Computed values

## Cd2Zn2S3Te (Amm2), at 4 GPa
DFT (r2SCAN) results
remark: doubtful
average high-frequency dielectric constant: 6.185
isotropically averaged refractive index n(λ → ∞): 2.487

## BrI₂K₂Na (Immm, No. 71)
DFT (PBEsol) results
average high-frequency dielectric constant: 2.965
isotropically averaged refractive index n(λ → ∞): 1.722

## HfSiGe2O8 (Cmmm)
DFT (PBEsol) results
average high-frequency dielectric constant: 4.383
isotropically averaged refractive index n(λ → ∞): 2.094

## ordered MgSe₀.₅Te₀.₅ (I4̄2d, No. 122)
DFT (PBEsol) results
average high-frequency dielectric constant: 5.273
isotropically averaged refractive index n(λ → ∞): 2.296
birefringence (n_e − n_o): 0.004

## Br₅SbSr₄ (C2/m, No. 12)
EV93 results
average high-frequency dielectric constant: 3.651
isotropically averaged refractive index n(λ → ∞): 1.911

## lanthanum aluminate (LaAlO₃) (P6₃/mmc, No. 194)
GAM results
average high-frequency dielectric constant: 3.999
isotropically averaged refractive index n(λ → ∞): 2.000
birefringence (n_e − n_o): -0.033
observed: LaAlO3 (R-3c): refractive index 2 (at 1240 nm, spectroscopic ellipsometry); LaAlO3 (phase not stated): electronic permittivity 4

## NaAgGa2S4 (I-42m)
r2SCAN+D3(BJ) results
average high-frequency dielectric constant: 5.135
isotropically averaged refractive index n(λ → ∞): 2.266

## BiCd₂O₆Sc (R3, No. 146)
DFT (PBEsol) results
remark: doubtful
average high-frequency dielectric constant: 5.830
isotropically averaged refractive index n(λ → ∞): 2.414

## Be₃S₂Te₂Zn (Cmm2, No. 35)
DFT (PBEsol) results
remark: doubtful
average high-frequency dielectric constant: 6.949
isotropically averaged refractive index n(λ → ∞): 2.636

## F₆GePd (R3̄m, No. 166)
DFT (PBEsol) results
average high-frequency dielectric constant: 3.139
isotropically averaged refractive index n(λ → ∞): 1.772

## KLiSSe₄ (I4̄, No. 82)
DFT (r2SCAN) results
remark: doubtful
average high-frequency dielectric constant: 5.566
isotropically averaged refractive index n(λ → ∞): 2.359